compound & space group & system & method & remark & result & experiment \\
\hline
Cu3Si & Pm-3m & - & DFT (r2SCAN) & - & real part ε1 of the complex permittivity for 633 nm light -21; imaginary part of the dielectric function at 633 nm 13 & - \\
tetragonal Al1 Ni4 Zn3 & I4/mmm & in the Pt4Zn3Al lattice & hybrid DFT (HSE06) & - & calculated bandgap energy 0.00 eV & - \\
podlesnoite (BaCa2(CO3)2F2) & - & Ca-site Nd & hybrid DFT (HSE06) & 4f levels left out & (+1/−1) defect level above the top of the valence band 4.77 eV; (+1/−1) defect level below the bottom of the conduction band 2.00 eV & - \\
orthorhombic Pu1 Te3 Tl1 Zn1 & Cmcm & - & r2SCAN+rVV10 & - & volume magnetization μ0M 0.30 T & - \\
monoclinic F3 In2 P3 Sc2 & C2 & uniaxial [010] strain of +1.5% & BEEF-vdW & - & calculated smallest valence-to-conduction band gap at the same k-point 0.765 eV & - \\
SnIrS & P21/c & at 600 K & DFT (r2SCAN) & - & wavenumber below which vibrational modes carry 50% of the heat current 50 cm-1; wavenumber below which vibrational modes carry 90% of the heat current 101 cm-1 & - \\
RuB2 & Pmmn & - & DFT (r2SCAN) & - & bulk modulus B 298 GPa & bulk modulus = 281 GPa (X-ray diffraction under pressure) \\
InAlSb2 & R3m & at 300 K & r2SCAN+rVV10 & - & phonon thermal conductivity 17 W/m-K; isotopically pure lattice thermal conductivity 17 W/m-K; lattice thermal conductivity at a grain size of 100 nm 7.1 W/m-K; thermal diffusivity α (lattice only) 13 mm²/s; constant-volume volumetric heat capacity ρc_v 1.23 MJ/(m³ K); heat-capacity-weighted anharmonic linewidth-to-frequency ratio in percent 0.51 & - \\